Calculated properties

We ran GW (G0W0 from r2SCAN) on C10H8N2S2 (P2_1/c, no. 14) (under 1.5 GPa) and found that its calculated bandgap is 4.52 eV.

When C15H12N4 (P-1, no. 2) is calculated with r2SCAN+rVV10, the ⟨V_Bader⟩(C) is 9.6 Å³, the ⟨V_Bader⟩(H) is 6.2 Å³ and the ⟨V_Bader⟩(N) is 18.9 Å³.

When HfIr2Si2 (I4/mmm, no. 139) is calculated with r²SCAN, the interband imaginary permittivity ε″ at 3 eV is 11 and the interband imaginary permittivity ε″ at 5 eV is 9.9.

When Ti3Al7Ge2 (C2/m, no. 12) is calculated with r²SCAN, the net magnetic moment μ is 0.00 μB per atom.

We ran MACE-MPA-0 (machine-learned potential) on Cd2Mg5O7 (R3m, no. 160) and found that its lowest ω_opt(Γ) (< 0 if imaginary) is 29.15 cm⁻¹.

We ran GGA-PBEsol on MnRuSn4 (I422) and found that its net magnetic moment μ is 0.47 μB per atom.

When AgSbS3 (R-3, no. 148) is calculated with r2SCAN and r2SCAN+rVV10, the optical permittivity ε_opt is 9.96, the ionic part of the relative permittivity is 4.72, the refractive index (RI) is 3.16, the optical anisotropy Δn is 0.761, the reflectance R (hν < Eg) is 0.269 and the optical polarizability is 19.5 Å³ per formula unit.

We ran r2SCAN + spin-orbit coupling on As2TeSe2 (R-3m, no. 166) and found that its valence-band spin-splitting energy is 0.00 meV, its spin-splitting coefficient αVB is 0.00 eV Å, its spin splitting ΔCB is 0.00 meV and its SOC-induced spin-splitting parameter α (conduction band) is 0.00 eV Å.

We ran r²SCAN on vanadium aluminum carbide MAX phase (P6_3/mmc, no. 194) and found that its nearest-neighbour bond length d(V–C) is 2.01 Å and its nearest-neighbour bond length d(V–Al) is 2.72 Å.

When lanthanum dysprosium oxide (LaDyO3) (P3m1, no. 156) is calculated with HSE (remark: 4f levels left out), the calculated smallest direct gap is 5.96 eV.

We ran HSE on Si-site Sb (Sb_Si) in melt-quenched amorphous Na2Si2O5 (mean value for the sites sampled) (remark: this method missed its lab check; a learned potential made the glass; HSE06 spreads holes too much in silica; often inside a band) and found that its vertical (Franck–Condon) 0 → +1 transition level above the VBM is 0.13 eV and its vertical (Franck–Condon) 0 → +1 transition level below the CBM is 5.08 eV.

When YNi4Ag (F-43m, no. 216) is calculated with r²SCAN, the saturation magnetic polarisation Js is 0.20 T and the spin polarisation P(EF) is -70 %.

We ran HSE on NaPbRhF6 (P4_2nm, no. 102) and found that its calculated smallest direct gap is 4.09 eV, its calculated band gap with SOC is 3.83 eV and its calculated minimum direct band gap with spin-orbit coupling is 3.90 eV.

We ran HSE on a neutral Li interstitial (Li_i) in CsAgPbF6 (P312, no. 149) (27-atom simulation cell, with respect to the elemental phases) and found that its energy of formation is -2.94 eV.

We ran r2SCAN0 on ruthenium dioxide (RuO2) (P4_2/mnm, no. 136) and found that its enthalpy of formation is -1.30 eV per atom. Experimentally, it has a formation enthalpy of -313.5 kJ/mol (298.15 K, solid-electrolyte emf with measured heat capacities).

When Na6PbI8 (Fm-3m, no. 225) is calculated with r2SCAN+rVV10, the ⟨q_Bader⟩(Na) is 0.87 e, the ⟨q_Bader⟩(Pb) is 0.99 e and the ⟨q_Bader⟩(I) is -0.77 e.

We ran r2SCAN+DMFT at 600 K with a fixed double counting on Ni3Se4 (Fd-3m) (double counting: fixed, bands: r2scan, kelvin: 600) and found that its magnetic-ion PDOS normalized to the total DOS at the poorer DMFT gap edge (0 when the gap is absent or determined by a wide band) is 0.00 %.

When the (110) facet of zinc-blende boron phosphide (F-43m, no. 216) (outermost layer BP, subsurface BP, from the bulk band edges) is calculated with r²SCAN, the surface electron affinity (EA) is 4.27 eV.

We ran PBEsol+SOC on PdNi3 (I4/mmm, no. 139) and found that its net magnetic moment μ is 0.59 μB per atom. In the lab, Ni0.75Pd0.25 (alloy, Fm-3m) shows a saturation moment per atom of 0.59 μB.

When KPdPS4 (P4_2/mnm, no. 136) is calculated with r2SCAN+rVV10, the nearest-neighbour bond length d(P–S) is 2.04 Å, the nearest-neighbour bond length d(Pd–S) is 2.33 Å and the nearest-neighbour bond length d(K–S) is 3.25 Å.

When C34H32Cl4CuN6O2 (P-1, no. 2) is calculated with r2SCAN+rVV10, the net magnetic moment μ is 0.01 μB per atom.

When Mg6CdZnO8 (P4/mmm, no. 123) (T = 600 K) is calculated with r²SCAN, the median phonon MFP for thermal transport is 20 nm, the median group speed of heat-conducting phonon modes is 4.2 km s⁻¹ and the κ-weighted median phonon relaxation time is 3.5 ps.

When RbSbTe2 (R3m, no. 160) is calculated with GGA-PBEsol, the ΘD (elastic) is 168.2 K.

When the (10-10) facet of Cu5In (P-62m, no. 189) (d_slab = 7.9 Å) is calculated with HISS (remark: doubtful), the E_vac − EF is 4.44 eV.

When C13H9CoNO5 (C2/c, no. 15) is calculated with r2SCAN+rVV10, the effective density of states in the valence band at 300 K is 3.4e+20 per cm³, the E(VB) − E(VB−1) in the spin channel of the valence-band maximum is 0.28 eV and the magnitude of the VBM offset between spin channels is 0.60 eV.

When NaCuO (I4/mmm, no. 139) is calculated with r²SCAN, the in-plane (ab) hole effective mass is 7.0 m_e and the effective mass of holes in the c direction is 5.7 m_e.

We ran HSE06 + spin-orbit coupling on alpha-tantalum hemicarbide (P-3m1, no. 164) and found that its thermoelectric power of the undoped crystal at 300 K with density-of-states scattering is -35 μV K⁻¹, its thermoelectric power of the undoped crystal at 600 K with density-of-states scattering is -52 μV K⁻¹ and its thermoelectric power of the undoped crystal at 900 K with density-of-states scattering is -57 μV K⁻¹.

When BiSc3O6 (R-3, no. 148) is calculated with LDA, the enthalpy of formation is -3.18 eV per atom.

When PaPu6O12 (R-3) is calculated with r2SCAN+U, the Pu 5f PDOS per atom integrated over occupied states is 5.1, the centroid of the occupied Pu 5f PDOS (EF = 0) is -1.17 eV, the O 2p PDOS per atom integrated over occupied states is 4.7 and the centroid of the occupied O 2p PDOS (EF = 0) is -4.36 eV.

We ran r2SCAN+rVV10 shifted to the HSE06 gap on LiSr2CeTe4 (P2/m) and found that its refractive index at 589 nm in a direction 49° from the a axis is 2.60, its RI at 589 nm (along b) is 2.64 and its refractive index at 589 nm at 30° to the c axis is 2.70.

When Nd2TiO5 (Pnma, no. 62) (T = 600 K) is calculated with r²SCAN, the κL ∥ a (within one 100 nm grain) is 1.8 W/(m·K), the b-axis κph within one 100 nm crystallite is 3.4 W/(m·K) and the κL along c in a single 100 nm grain is 1.8 W/(m·K).

When LiBiO2 (Ibam, no. 72) is calculated with r2SCAN + spin-orbit coupling, the valence-band spin-splitting energy is 0.00 meV, the spin-splitting coefficient αVB is 0.00 eV Å, the spin splitting ΔCB is 0.00 meV and the SOC-induced spin-splitting parameter α (conduction band) is 0.00 eV Å.